DFT results

According to hybrid DFT (HSE06), As substituting for P in GaAl3P3Sb (R3m) (8.33% As) has a calculated width of the largest electronic gap close to EF of 1.204 eV and a calculated energy gap between occupied and unoccupied states of 1.204 eV.
At the r²SCAN+D3(BJ) level, a neutral O vacancy (3-fold site) in Rb2Na2ThO4 (C2/m) (27-atom cell) shows a calculated width of the largest electronic gap close to EF of 1.758 eV and a calculated energy gap between occupied and unoccupied states of 0.398 eV.
According to hybrid DFT (HSE06), Te_Se (site 2 of 3) in Ba6SSe5 (C2/m) (1 out of 15) has a calculated width of the largest electronic gap close to EF of 2.762 eV and a calculated energy gap between occupied and unoccupied states of 2.762 eV.
At the hybrid DFT (HSE06) level, Pb_Ge in GeSe2 (germanium(IV) selenide) (I-42d) (1 out of 10) shows a calculated width of the largest electronic gap close to EF of 1.855 eV and a calculated energy gap between occupied and unoccupied states of 1.855 eV. In the lab, undoped GeSe2 (amorphous) shows an optical gap of 2.2 eV (optical absorption).
According to DFT (r2SCAN), Au_Ti in ramsdellite titanium(IV) oxide (Pnma) (1 out of 8) (remark: doubtful) has a calculated width of the largest electronic gap close to EF of 0.559 eV. Experimentally, undoped TiO2 (I41/amd) has a band gap of 3.4 eV.
At the revM06 level, InAl5As2Sb4 (P3m1) shows a calculated width of the largest electronic gap close to EF of 1.925 eV and a calculated energy gap between occupied and unoccupied states of 1.925 eV.
At the hybrid DFT (HSE06) level, Ba_Rb in Rb2PdH4 (I4/mmm) (1 out of 8) shows a calculated width of the largest electronic gap close to EF of 3.441 eV and a calculated energy gap between occupied and unoccupied states of 0.000 eV.
According to DFT (PBEsol), Re substituting for V in Zn3V2O8 (Cmce) (1 in 4) has a calculated width of the largest electronic gap close to EF of 2.281 eV and a calculated energy gap between occupied and unoccupied states of 0.231 eV. Experiment gives undoped Zn3V2O8 (Cmce) a band gap of 2.96 eV (powder, UV-vis absorption edge with integrating sphere).
According to hybrid DFT (HSE06), In4Ga3P6As (Imm2) has a calculated width of the largest electronic gap close to EF of 1.563 eV and a calculated energy gap between occupied and unoccupied states of 1.563 eV.
At the hybrid DFT (HSE06) level, Li_Na (site 1 of 2) in Na2MgSnSe4 (I-4) (1 out of 8) (remark: doubtful: it relaxed to a cell whose proportions differ from the given one's by over 8%) shows a calculated width of the largest electronic gap close to EF of 2.814 eV and a calculated energy gap between occupied and unoccupied states of 2.814 eV.
According to hybrid DFT (HSE06), Cd substituting for K in KTaO3 (Pm-3m) (1 in 8) has a calculated width of the largest electronic gap close to EF of 3.613 eV and a calculated energy gap between occupied and unoccupied states of 0.000 eV. In the lab, KTaO3 (Pm-3m) shows a band gap of 3.5 eV (n-type).
At the DFT (r2SCAN) level, SrAl2O4 (P63) shows a calculated width of the largest electronic gap close to EF of 4.802 eV and a calculated energy gap between occupied and unoccupied states of 4.802 eV. When SrAl2O4 (P21) is measured, the band gap is 6.5 eV.
At the DD-r²SCANH level, Sn_Zr in SrZrGeO5 (C2/c) (1 out of 4) shows a calculated width of the largest electronic gap close to EF of 6.827 eV and a calculated energy gap between occupied and unoccupied states of 6.827 eV.
According to TASK, 3R-indium(II) selenide has a calculated width of the largest electronic gap close to EF of 1.561 eV and a calculated energy gap between occupied and unoccupied states of 1.561 eV. Measurements on it find a band gap of 1.32 eV (rhombohedral, indirect).
According to hybrid DFT (HSE06), v_N^{×} (next to 3 Al and 1 In) in In3Al4N7 (Imm2) (supercell size: 28 atoms) has a calculated width of the largest electronic gap close to EF of 1.862 eV and a calculated energy gap between occupied and unoccupied states of 0.000 eV.
At the DFT (PBEsol) level, a neutral Sc vacancy (site 1 of 2) in YScN2 (C2/m) (32-atom cell) (remark: doubtful: the moment doesn't fit the electron count, so bands are partly filled on this k-mesh) shows a calculated width of the largest electronic gap close to EF of 0.566 eV and a calculated energy gap between occupied and unoccupied states of 0.000 eV.
According to PBEsol0, P_As in As2S5 (diarsenic pentasulfide) (C2/c) (1 out of 8) has a calculated width of the largest electronic gap close to EF of 2.818 eV and a calculated energy gap between occupied and unoccupied states of 2.818 eV. As measured, undoped As2S5 (amorphous) has an optical gap of 2.2 eV (optical absorption edge).
According to RS-DDH, low-pressure magnesium boronitride has a calculated width of the largest electronic gap close to EF of 3.375 eV and a calculated energy gap between occupied and unoccupied states of 3.375 eV.
According to DSH, Ba_Sr in ordered Sr0.25Ca0.75O (Pm-3m) (1 out of 8) has a calculated width of the largest electronic gap close to EF of 6.420 eV and a calculated energy gap between occupied and unoccupied states of 6.420 eV.
According to HISS, Sn3Ge2Si7 (P3m1) has a calculated width of the largest electronic gap close to EF of 0.972 eV and a calculated energy gap between occupied and unoccupied states of 0.972 eV.
According to rVV10, Mo2SSe2Te (R3m) has a calculated width of the largest electronic gap close to EF of 0.407 eV and a calculated energy gap between occupied and unoccupied states of 0.407 eV.
At the PBE0 level, In_Sc^{×} (site 3 of 5) in Sc5In2GaN8 (Cm) (supercell size: 32 atoms) shows a calculated width of the largest electronic gap close to EF of 3.316 eV and a calculated energy gap between occupied and unoccupied states of 3.316 eV.
According to GW (G0W0 from r²SCAN), v_S^{×} (site 1 of 2) in Cd5S2SeTe2 (Cm) (supercell size: 30 atoms) has a calculated width of the largest electronic gap close to EF of 1.756 eV and a calculated energy gap between occupied and unoccupied states of 1.756 eV.
At the TASK level, Ge5Si7 (Pm) shows a calculated width of the largest electronic gap close to EF of 0.882 eV and a calculated energy gap between occupied and unoccupied states of 0.882 eV.
At the hybrid DFT (HSE06) level, Pb_Li in LiNb3O8 (lithium triniobate) (Cm) (1 out of 4) (remark: doubtful: the moment doesn't fit the electron count, so bands are partly filled on this k-mesh) shows a calculated width of the largest electronic gap close to EF of 2.245 eV, a calculated energy gap between occupied and unoccupied states of 0.000 eV, a total spin magnetic moment of the cell of 0.506 μ_B and a max. atomic spin moment ms of 0.130 μ_B. When undoped LiNb3O8 (P21/c) is measured, the band gap is 3.89 eV (powder, optical absorption edge).
According to DD-r²SCANH, v_S^{×} (site 3 of 4) in Mg3Cd3S4Te2 (Cm) (supercell size: 36 atoms) has a calculated width of the largest electronic gap close to EF of 2.347 eV and a calculated energy gap between occupied and unoccupied states of 2.347 eV.
At the r²SCAN+SOC level, Pb_Sr in SrAg2S2 (P-3m1) (1 out of 9) shows a calculated width of the largest electronic gap close to EF of 1.484 eV and a calculated energy gap between occupied and unoccupied states of 1.484 eV.
According to revM11, S_Se^{×} (site 2 of 4) in ordered PbS0.125Se0.875 (Pmmm) (supercell size: 32 atoms) has a calculated width of the largest electronic gap close to EF of 5.607 eV and a calculated energy gap between occupied and unoccupied states of 5.607 eV.
At the DFT (r2SCAN) level, Cd_Li in α-dilithium oxide (doped with 6.25% cadmium) shows a calculated width of the largest electronic gap close to EF of 3.202 eV and a calculated energy gap between occupied and unoccupied states of 0.000 eV. Experiment gives undoped Li2O (Fm-3m) an optical gap of 6.6 eV (optical absorption).
According to hybrid DFT (HSE06), Pd substituting for In in In2S3 (R-3c) (6.25% Pd) has a calculated width of the largest electronic gap close to EF of 0.778 eV, a calculated energy gap between occupied and unoccupied states of 0.552 eV, a total spin magnetic moment of the cell of 1 μ_B and a max. atomic spin moment ms of 0.429 μ_B. Experimentally, undoped In2S3 (β, I41/amd) has a band gap of 2.1 eV (indirect).
At the DFT (r2SCAN) level, S_Se (next to 2 Cd and 2 Zn) in Cd2Hg2ZnSe5 (I-4m2) (doped with 20% sulfur) shows a calculated width of the largest electronic gap close to EF of 0.301 eV and a calculated energy gap between occupied and unoccupied states of 0.301 eV.
According to hybrid DFT (HSE06), Ti_Ba in BaCu2O2 (I4_1/amd) (doped with 25% titanium) (remark: doubtful) has a calculated width of the largest electronic gap close to EF of 0.688 eV.